In2TiS5 [C2/m], (021) surface by r²SCAN+rVV10 -> γ_surf 0.50 J m-2
ZrCuGeAs [P4/nmm] by r2SCAN meta-GGA -> Cu–Ge nearest-neighbor distance 2.46 Å, shortest As–As distance 2.71 Å, Zr–Ge nearest-neighbor distance 2.85 Å
MgCl₂(0001) [P-3m1] with a CdSe(110) [F-43m] overlayer by r²SCAN+rVV10 -> separation work 0.14 J m-2, shortest film–substrate distance 3.46 Å, interface dipole barrier 0.11 eV
Rb2Cd(SeO3)2 [R-3m] by r2SCAN meta-GGA -> r.m.s. amplitude of thermal vibration of O along the c-axis at T = 298 K 0.132 Å, rms thermal displacement of O atoms normal to the c axis at 298 K 0.126 Å
Ag2In2Se3S [C2], Pr on Ag's site by HSE06 hybrid DFT (remark: further charges may be stable; 4f levels left out) -> trap level Et − Ev (2+/+) 1.11 eV, trap depth Ec − Et (2+/+) 0.05 eV, trap level Et − Ev (+/0) 1.15 eV, trap depth Ec − Et (+/0) 0.01 eV
Ge₃NbTi₄ [I4/mcm, No. 140] by DFT (PBEsol) -> cell volume per atom 15.7 Å³ per atom
Ba₃Bi₂O₆ [P-1, No. 2], electrons by HSE06 + SOC -> peak τ-scaled power factor σS²/τ at 300 K 5.3 ×10¹⁰ W/(m K² s), peak τ-scaled power factor σS²/τ at 600 K 4.9 ×10¹⁰ W/(m K² s), peak τ-scaled power factor σS²/τ at 900 K 5.3 ×10¹⁰ W/(m K² s)
InMnScSe₃ [Cmcm, No. 63] by r²SCAN+rVV10 -> Sc NQCC (absolute value) 11.4 MHz, Sc NQR frequency ν_NQR (highest line) 2.44 MHz, In-site Vzz -2.10 ×10²¹ V/m², ηQ(In) 0.67, In NQCC (absolute value) 39.1 MHz, In NQR frequency ν_NQR (highest line) 6.28 MHz
AlVMoO6 [P42nm], at 600 K by r²SCAN+U -> median mean free path Λ of thermal energy carriers 11 nm, median phonon group velocity (heat-carrying modes) 4.3 km s⁻¹, median τph (heat carriers) 1.8 ps
C₁₂H₈Cl₂MnN₄ [P2₁/c, No. 14] by r²SCAN+rVV10 -> electron effective mass for density of states calculations 6.2 mₑ, effective density of states in the conduction band at 300 K 3.9e+20 per cm³, energy of the next same-spin conduction band above the lowest conduction band 0.00 eV, hole mass 5.0 mₑ, mh* (DOS) 10 mₑ, effective density of states in the valence band at 300 K 8.4e+20 per cm³
rosiaite-type manganese(II) antimonate, T = 300 K by r²SCAN+U -> lattice contribution to the thermal conductivity 10 W/mK, lattice contribution to thermal conductivity in the isotopically pure limit 10 W/mK, lattice thermal conductivity including grain-boundary scattering (100 nm grains) 6.6 W/mK, thermal diffusivity of the lattice 4.2 mm²/s, constant-volume heat capacity 2.50 MJ/(m³ K), specific-heat-weighted anharmonic phonon linewidth in percent of frequency 1.2
AsBaPd [P6₃/mmc, No. 194] by r²SCAN+rVV10 -> reflectivity at 450 nm 41 %, reflectivity at 550 nm 46 %, reflectivity at 633 nm 41 %, reflectivity at 650 nm 40 %
Sb(0001) [R-3m] with a PtSb(10-10) [P6₃/mmc] overlayer by r²SCAN+rVV10 -> separation work 0.49 J m-2, shortest film–substrate distance 2.82 Å, interfacial contact potential 0.39 eV
MoN2 [P63/mmc], interstitial H, in the growth that favours it most by r²SCAN with HSE06 band edges -> formation energy with the Fermi level at midgap 3.07 eV
CoCu₂I₄ [Fmm2, No. 42] by LDA+U -> maximum atom-resolved spin moment 2.408 μ_B
K6CoS4 [P63mc] by r²SCAN+rVV10 -> average on-site harmonic force constant for potassium 37 N/m, average on-site harmonic force constant for cobalt 110 N/m, average on-site harmonic force constant for sulfur 73 N/m
InSSbSe₂ [P3m1, No. 156] by evGW@r²SCAN -> calculated direct band gap 0.971 eV
HfTi3Zn2 [P4/mmm] by r2SCAN meta-GGA -> Hf 5d partial density of states at the Fermi level per eV per Hf atom 0.40, Ti 3d partial density of states at the Fermi level per eV per Ti atom 1.26, Zn 3d partial density of states at the Fermi level per eV per Zn atom 0.013
InNi₅Sc₁₂ [Immm, No. 71] by r2SCAN meta-GGA -> average Bader charge of Sc 1.14 e, average Bader charge of Ni -2.21 e, average Bader charge of In -2.64 e
manganese(II) metavanadate [C2/c, No. 15], T = 300 K by r²SCAN+U -> size of cubic forces relative to harmonic forces in per cent for classical thermal motion 16, percent 4-phonon contribution to τ⁻¹ of heat-carrying phonons 26, coherences' conductivity κC as a percentage of total lattice thermal conductivity 17
Au₄GaGe₃Sr₂ [P-4m2, No. 115] by r2SCAN meta-GGA -> real relative permittivity (n² − k²) at 633 nm -4.4, imaginary part of the dielectric function at 633 nm 13
MoCr4Ir [F-43m] by r2SCAN meta-GGA -> average Bader charge of Mo 0.36 e, average Bader charge of Cr 0.25 e, average Bader charge of Ir -1.36 e
Co₄GeMn₃ (001) [I4/mmm, No. 139] by RPBE -> γ_surf 1.89 J m-2
skutterudite Co2Ge3Te3 [R-3], Se on Te's site, site 18f at 0.05 0.6 0.6, in the growth that favours it most by r²SCAN with HSE06 band edges -> formation energy at the VBM for charge state 0 0.18 eV
Mn₂RhZn [F-43m, No. 216] by r2SCAN meta-GGA -> average Bader charge of Mn 0.51 e, average Bader charge of Rh -1.08 e, average Bader charge of Zn 0.05 e
Cr₆Ge₆Ho [Amm2, No. 38] by r2SCAN meta-GGA (remark: metallic, and in good metals electrons carry most of the heat) -> B/G ratio 1.05, P-wave velocity VP 5.12 km s⁻¹, sound velocity vT (shear mode) 3.31 km s⁻¹, average acoustic velocity 3.64 km s⁻¹, θ_Debye 432 K, minimum lattice thermal conductivity κ_min 1.0 W/mK
clinosafflorite (cobalt diarsenide) by r2SCAN meta-GGA -> non-SOC r2SCAN band gap 0.24 eV; vs lab value: band gap = 0.35 eV (thermal gap, approximate)
CuAu-type IrNb by MS2 -> cell volume per atom 15.6 Å³ per atom; vs lab value: volume = 15.67 Å³/atom (diffraction)
CdCs₂SnTe₄ [Fddd, No. 70], temperature: 300 by r²SCAN+rVV10 -> largest principal value of the r2SCAN BTE lattice thermal conductivity tensor at 300 K 0.50 W/mK, mean κ_lat at 300 K with no phonon–isotope scattering (r2SCAN phonon BTE) 0.34 W/mK, 4-phonon to total scattering rate ratio for heat-carrying modes (phonon BTE, r2SCAN, 300 K) 17.2 %, MFP below which phonons contribute 50% of κ_lat at 300 K (r²SCAN, BTE) 6.0 nm, lattice thermal conductivity along the a axis at 300 K from the Boltzmann transport equation with r2SCAN 0.50 W/mK, b-axis lattice thermal conductivity at 300 K from the Boltzmann transport equation with r2SCAN 0.26 W/mK
ordered Hf₀.₅Zr₀.₅Se₀.₅S₂.₅ [Pm, No. 6], T = 300 K by r²SCAN+rVV10 -> 50% thermal conductivity accumulation frequency 52 cm^-1, 90% thermal conductivity accumulation frequency 127 cm^-1
RhSn [P213] by the bands' velocities (r²SCAN, with PBEsol's spin-orbit correction) -> Drude plasma frequency calculated with r2SCAN 1.81 eV
1L α-In₂Se₃ (octahedral In down) supported on Mo(111) by r²SCAN+rVV10 (remark: the sheet didn't stay whole) -> unrelaxed W_sep 5.11 J m-2, sheet-to-surface distance 1.35 Å, contact work function 4.13 eV, vacuum level change (sheet-covered minus bare surface) 0.294 eV